Calculations on Ag1 Ta2 W2 (I4/mmm) with DFT-PBEsol yield a C33 of 213.0 GPa, a C44 of 78.65 GPa, an orientationally averaged unscreened plasma frequency of 3.899 eV, an ab-plane unscreened plasma frequency of 4.318 eV, a c-axis Drude plasma frequency of 2.882 eV and a ρ0λ averaged over transport directions of 11.55 10⁻¹⁶ Ω m². Calculations on Co3 Cr1 Sc2 (R3̄m) with DFT-PBEsol yield a C33 of 313.8 GPa, a C44 of 48.70 GPa, a Poisson's ratio from the Hill-averaged bulk and shear moduli of 0.316, a polycrystalline P-wave velocity of 6.397 km/s, a polycrystalline transverse sound velocity of 3.316 km/s and a Debye temperature (elastic) of 468.4 K. Calculations on As1 F5 O1 Rb2 (I4mm) with vdW-DF2 yield a C33 of 29.12 GPa, a C44 of 8.43 GPa, a Poisson's ratio from the Hill-averaged bulk and shear moduli of 0.339, a polycrystalline P-wave velocity of 2.949 km/s, a polycrystalline transverse sound velocity of 1.455 km/s and a Debye temperature (elastic) of 184.9 K. With DFT-HSE06, we obtain for Co1 Se2 Ti3 Zr3 (P6̄2m) a C33 of 252.9 GPa, a C44 of 107.5 GPa, a Poisson's ratio from the Hill-averaged bulk and shear moduli of 0.247, a polycrystalline P-wave velocity of 6.166 km/s, a polycrystalline transverse sound velocity of 3.574 km/s and a Debye temperature (elastic) of 458.8 K. With DFT-HSE06, we obtain for Au2 Mg1 Zn1 (P4/mmm) a C33 of 121.1 GPa, a C44 of 57.43 GPa and a Poisson's ratio from the Hill-averaged bulk and shear moduli of 0.351. Calculations on Sc4Sb2PSe (P4/mmm) with DFT-PBEsol yield a C33 of 193.4 GPa, a C44 of 33.70 GPa, a Poisson's ratio from the Hill-averaged bulk and shear moduli of 0.254, a polycrystalline P-wave velocity of 5.387 km/s, a polycrystalline transverse sound velocity of 3.094 km/s and a Debye temperature (elastic) of 366.5 K. Calculations on MgSe (R3m) with DFT-r2SCAN yield a C33 of 81.36 GPa, a C44 of 15.90 GPa, a Poisson's ratio from the Hill-averaged bulk and shear moduli of 0.342, a polycrystalline P-wave velocity of 4.758 km/s, a polycrystalline transverse sound velocity of 2.334 km/s and a Debye temperature (elastic) of 262.8 K. With HSEsol, we obtain for Mg2 Pb1 (Fm3̄m) a C33 of 82.3 GPa, a C44 of 35.4 GPa and a C66 of 35.4 GPa. As measured, Mg2 Pb1 (Fm-3m) has a C44 of 30.9 GPa. Calculations on Ga1 Pd5 Zr1 (P4/mmm) with DFT-HSE06 yield a C33 of 217.2 GPa, a C44 of 78.80 GPa, a Poisson's ratio from the Hill-averaged bulk and shear moduli of 0.325, a polycrystalline P-wave velocity of 4.934 km/s, a polycrystalline transverse sound velocity of 2.511 km/s and a Debye temperature (elastic) of 332.1 K. With DFT-PBEsol, we obtain for Ge1 Mg1 S3 Sn1 (P3m1) a C33 of 110.8 GPa, a C44 of 50.20 GPa, a Poisson's ratio from the Hill-averaged bulk and shear moduli of 0.266, a polycrystalline P-wave velocity of 5.356 km/s, a polycrystalline transverse sound velocity of 3.023 km/s and a Debye temperature (elastic) of 367.2 K. Calculations on β-HfB₂O₅ with r²SCAN0 yield a C33 of 487 GPa, a C44 of 168 GPa and a C66 of 142 GPa. With BEEF-vdW, we obtain for Ta4AlC3 (P63/mmc) a C33 of 377 GPa, a C44 of 175 GPa and a C66 of 146 GPa. Calculations on Mo4 Ti3 (R3̄m) with DFT-PBEsol yield a C33 of 294.6 GPa, a C44 of 67.38 GPa, a Poisson's ratio from the Hill-averaged bulk and shear moduli of 0.386, a polycrystalline P-wave velocity of 5.575 km/s, a polycrystalline transverse sound velocity of 2.404 km/s and a Debye temperature (elastic) of 325.2 K. With vdW-DF3-opt2, we obtain for scheelite HfGeO₄ a C33 of 336 GPa, a C44 of 80.6 GPa and a C66 of 102 GPa. With DFT-r2SCAN, we obtain for Mg5 Pb1 S1 Se5 (R3) a C33 of 55.22 GPa, a C44 of 15.28 GPa, a Poisson's ratio from the Hill-averaged bulk and shear moduli of 0.364, a polycrystalline P-wave velocity of 4.053 km/s, a polycrystalline transverse sound velocity of 1.876 km/s and a Debye temperature (elastic) of 209.1 K. With DFT-r2SCAN, we obtain for Rh7 V1 (P6̄m2) a C33 of 514.0 GPa, a C44 of 87.80 GPa, a Poisson's ratio from the Hill-averaged bulk and shear moduli of 0.311, a polycrystalline P-wave velocity of 6.120 km/s, a polycrystalline transverse sound velocity of 3.203 km/s and a Debye temperature (elastic) of 447.0 K. With BLYP, we obtain for Bi4 Ge3 O12 (I4̄3d) a C33 of 90.0 GPa, a C44 of 35.9 GPa and a C66 of 35.9 GPa. In experiments on Bi4 Ge3 O12 (I-43d), the C44 is 43.6 GPa (single crystal, 298 K). With DFT-PBEsol, we obtain for B1 In2 Sb3 (I4̄m2) a C33 of 86.80 GPa, a C44 of 29.40 GPa, a Poisson's ratio from the Hill-averaged bulk and shear moduli of 0.319, a HV (empirical estimate) of 3.367 GPa, a polycrystalline P-wave velocity of 3.766 km/s and a polycrystalline transverse sound velocity of 1.942 km/s. With vdW-DF3-opt2, we obtain for gray As (R3̄m) a C33 of 41.8 GPa, a C44 of 40.8 GPa and a C66 of 45.1 GPa. In experiments on it, the C33 is 58.7 GPa (trigonal, single crystal, 298 K), the C44 is 22.5 GPa (single crystal, ultrasonic pulse echo) and the C66 is 50 GPa (single crystal, ultrasonic pulse echo). With revPBE, we obtain for beta-FeB a C33 of 485 GPa, a C44 of 201 GPa and a C66 of 187 GPa. Calculations on C2 Mo1 V2 (R3̄m) with DFT-PBEsol yield a C33 of 432.9 GPa, a C44 of 112.3 GPa, an orientationally averaged unscreened plasma frequency of 5.511 eV, an ab-plane unscreened plasma frequency of 5.367 eV, a c-axis Drude plasma frequency of 5.790 eV and a ρ0λ averaged over transport directions of 6.562 10⁻¹⁶ Ω m². With DFT-PBEsol, we obtain for S6 Se2 Sn3 Zr1 (R3̄m) a C33 of 76.90 GPa, a C44 of 21.31 GPa, a Poisson's ratio from the Hill-averaged bulk and shear moduli of 0.247, a polycrystalline P-wave velocity of 3.845 km/s, a polycrystalline transverse sound velocity of 2.228 km/s and a Debye temperature (elastic) of 255.2 K. With revPBE+D3, we obtain for AlB2-type ZrB2 (P6/mmm) a C33 of 460 GPa, a C44 of 281 GPa and a C66 of 278 GPa. In the lab, ZrB2 (P6/mmm) shows a C33 of 436 GPa (single crystal, 300 K, rectangular parallelepiped resonance), a C44 of 247.5 GPa (single crystal, 300 K) and a C66 of 255.4 GPa (single crystal, 300 K, rectangular parallelepiped resonance). With DFT-PBEsol, we obtain for Cd2 Mg1 O3 (P3̄m1) a C33 of 253.0 GPa, a C44 of 58.86 GPa, a Poisson's ratio from the Hill-averaged bulk and shear moduli of 0.316, a polycrystalline P-wave velocity of 5.748 km/s, a polycrystalline transverse sound velocity of 2.982 km/s and a Debye temperature (elastic) of 436.2 K. With DFT-PBEsol, we obtain for Cu1 Mg1 Zn2 (P6₃/mmc) a C33 of 135.3 GPa, a C44 of 47.66 GPa, a Poisson's ratio from the Hill-averaged bulk and shear moduli of 0.299, a polycrystalline P-wave velocity of 4.723 km/s, a polycrystalline transverse sound velocity of 2.528 km/s and a Debye temperature (elastic) of 339.4 K. With DFT-HSE06, we obtain for Ga2 S1 Si1 (I4̄2d) a C33 of 108.2 GPa, a C44 of 50.35 GPa, a Poisson's ratio from the Hill-averaged bulk and shear moduli of 0.252, a polycrystalline P-wave velocity of 5.639 km/s, a polycrystalline transverse sound velocity of 3.246 km/s and a Debye temperature (elastic) of 384.7 K. Calculations on CuCrO2 (R-3m) with DFT (LDA) yield a C33 of 594 GPa, a C44 of 40.1 GPa and a C66 of 39.4 GPa. Experimentally, it has a C33 of 470 GPa (experimental value quoted from Aktas et al.). Calculations on Nb2Au (I4/mcm) with DFT-PBEsol yield a C33 of 322.4 GPa, a C44 of 91.94 GPa, an orientationally averaged unscreened plasma frequency of 3.622 eV, an ab-plane unscreened plasma frequency of 3.473 eV, a c-axis Drude plasma frequency of 3.903 eV and a ρ0λ averaged over transport directions of 13.69 10⁻¹⁶ Ω m². With DFT-PBEsol, we obtain for As2 K2 Li1 Rb3 (R3̄m) (on the lattice of Rb3K2LiSb2) a C33 of 13.79 GPa, a C44 of 3.42 GPa, a Poisson's ratio from the Hill-averaged bulk and shear moduli of 0.242, a polycrystalline P-wave velocity of 2.273 km/s, a polycrystalline transverse sound velocity of 1.325 km/s and a Debye temperature (elastic) of 129.5 K. With optB88-vdW, we obtain for gray antimony (Sb) a C33 of 36.9 GPa, a C44 of 29.1 GPa and a C66 of 33.8 GPa. Experimentally, it has a C33 of 42.7 GPa (single crystal, 293 K, ultrasonic), a C44 of 39.3 GPa (single crystal, 295 K) and a C66 of 34.2 GPa (single crystal, ultrasonic pulse echo). With DFT-PBEsol, we obtain for Cl8 Sr1 Y2 (P4/mmm) a C33 of 58.52 GPa, a C44 of 9.36 GPa, a Poisson's ratio from the Hill-averaged bulk and shear moduli of 0.306, a polycrystalline P-wave velocity of 4.436 km/s, a polycrystalline transverse sound velocity of 2.346 km/s and a Debye temperature (elastic) of 262.9 K. With DFT-PBEsol, we obtain for BaTa4O6 (P4/mmm) a C33 of 342.3 GPa, a C44 of 106.3 GPa, a Poisson's ratio from the Hill-averaged bulk and shear moduli of 0.251, a polycrystalline P-wave velocity of 5.947 km/s, a polycrystalline transverse sound velocity of 3.431 km/s and a Debye temperature (elastic) of 484.1 K.